Compound; Space group; System; Theory; Remark; Result; experiment
lithium gold fluoride LiAuF₄; C2/c; F-site O (OF), at (0.11, 0.1, 0.68), Wyckoff 8f, defect E_form minimized over allowed chemical potentials; r2SCAN with HSE06 band edges; -; "E_f(q = 0, EF = E_VBM) 2.12 eV; E_f(q = -1, EF = E_VBM) 5.69 eV"; -
Ca₃Ir₂Zn intermetallic; R3̄c; 193Ir nuclear gamma resonance (NGR) spectrum; DFT-r2SCAN; -; Ir isomer shift δ (vs. Ir metal) 1.99 mm/s; -
film of Ba₂ZnO₃(001) on CuScO₂(112̄0); -; -; r2SCAN+rVV10; -; "work of separation per unit area 1.37 J/m^2; minimum atom–atom distance between film and substrate 1.99 Å; potential step due to the interface dipole -0.90 eV"; -
C₁₀H₈Br₂N₂Zn; C2/c; -; r2SCAN+rVV10; -; "mean Bader effective charge QB of N -1.36 e; mean Bader effective charge QB of H 0.11 e; mean Bader effective charge QB of Zn 1.10 e; mean Bader effective charge QB of C 0.20 e; mean Bader effective charge QB of Br -0.62 e"; -
Sc₄Pd₃Cu intermetallic; P4/mmm; -; DFT-r2SCAN; -; "C_abs/V of a small sphere in water (400–700 nm) 31 μm²/μm³; C_abs/V of a small sphere in water (700–1350 nm) 5.9 μm²/μm³"; -
CdZnSe2; R3m; (11-20) surface, 10.3 Å film; DFT-r2SCAN; -; computed direct gap Eg,dir 1.873 eV; bulk CdZnSe2 (alloy, F-43m): band gap = 2.1 eV (experimental value quoted from Adachi's 2009 compilation)
Mg14ZrSn; Amm2; -; DFT-r2SCAN; -; "energy width ΔE of the hyperbolic window 0.00 eV; average interband ε₂ between 800 and 2500 nm 69"; -
cubic GaP; -; Mg-vacancy pair (MgGa–VGa); DFT-HSE06; "Mg_Ga–v_Ga can rearrange into a lower defect; v_Ga can rearrange into a lower defect"; "pairing energy for (Mg_Ga-Vac_Ga)⁻² formed from Mg_Ga⁻¹ + Vac_Ga⁻¹ (> 0 is attractive) 0.26 eV; pairing energy for (Mg_Ga-Vac_Ga)⁻³ formed from Mg_Ga⁻¹ + Vac_Ga⁻² (> 0 is attractive) -0.35 eV; pairing energy for (Mg_Ga-Vac_Ga)⁻⁴ formed from Mg_Ga⁻¹ + Vac_Ga⁻³ (> 0 is attractive) -0.94 eV"; -
V₆Cr₂Ga intermetallic; C2/m; -; DFT-r2SCAN; -; "average Bader volume of V 12.4 Å^3; average Bader volume of Cr 14.2 Å^3; average Bader volume of Ga 17.0 Å^3"; -
La₂Ni₄Ge₃As; P4mm; -; DFT-r2SCAN; -; "mean Bader effective charge QB of La 1.55 e; mean Bader effective charge QB of Ni -0.26 e; mean Bader effective charge QB of Ge -0.43 e; mean Bader effective charge QB of As -0.78 e"; -
indium aluminum phosphide InAl₂P₃; Imm2; -; HSE06@PBE; -; computed direct gap Eg,dir 2.344 eV; -
Ti3NiIr2In2Ga; Amm2; -; DFT-r2SCAN; -; "reflectance at 450 nm 53 %; reflectance at 550 nm 54 %; reflectance at 633 nm 56 %; reflectance at 650 nm 57 %"; -
GeAs2Te4; R-3m; Cl substituting for Ge, 1 in 4; r2SCAN+SOC; doubtful: it includes the strain energy of another functional's geometry; energy of substitution 0.17 eV; -
HfRhCu; Cmcm; -; DFT-r2SCAN; -; "occupation n_5d per Hf atom 2.9; hafnium 5d band centre (filled states only, Fermi level at zero) -2.73 eV; occupation n_4d per Rh atom 8.4; rhodium 4d band centre (filled states only, Fermi level at zero) -3.02 eV; occupation n_3d per Cu atom 9.7; copper 3d band centre (filled states only, Fermi level at zero) -3.07 eV"; -
hafnium iron phosphide Hf₂FeP; P2₁/m; -; DFT-r2SCAN; -; "occupation n_5d per Hf atom 3.1; hafnium 5d band centre (filled states only, Fermi level at zero) -2.34 eV; occupation n_3d per Fe atom 6.8; iron 3d band centre (filled states only, Fermi level at zero) -2.25 eV; occupation n_3p per P atom 3.8; phosphorus 3p band centre (filled states only, Fermi level at zero) -4.61 eV"; -
Sc2SbS; R3m; -; DFT-r2SCAN; -; "Sc 3d partial density of states at the Fermi level per eV per Sc atom 0.92; Sb 5s partial density of states at the Fermi level per eV per Sb atom 0.006; Sb 5p partial density of states at the Fermi level per eV per Sb atom 0.15; S 3p partial density of states at the Fermi level per eV per S atom 0.041"; -